Computed values

* Ni2BeSi2 (space group P-3m1, no. 164): DFT-r2SCAN volume 11.2 Å³/atom
* RbHgBi (space group P63/mmc): r²SCAN+rVV10 volume 38.4 Å³/atom
* PdSn (space group Pnma): DFT-PBE volume 20.0 Å³/atom; vs experimental value: volume = 18.74 Å³/atom (diffraction)
* AlNbCP (space group P3m1): DFT-PBEsol volume 15.8 Å³/atom
* ordered GaP0.5As0.5 (space group R-3m, no. 166): DFT-PBEsol volume 17.6 Å³/atom
* UTa5Ga4 (space group P4/m): DFT-r2SCAN volume 17.4 Å³/atom
* BaFeSi2O6 (space group I4/m, no. 87): r²SCAN+U volume 14.3 Å³/atom
* KYBeSe3 (space group Cmcm, no. 63): r²SCAN+rVV10 volume 25.7 Å³/atom
* Hf3Zr3N (space group P31m, no. 157): DFT-PBEsol volume 19.5 Å³/atom
* FeCrTe (space group F-43m, no. 216): DFT-PBEsol volume 15.9 Å³/atom
* AuCuSn2 (space group P-3m1, no. 164): DFT-r2SCAN volume 20.6 Å³/atom
* Ba2NCl (space group R-3m, no. 166): DFT-r2SCAN volume 27.7 Å³/atom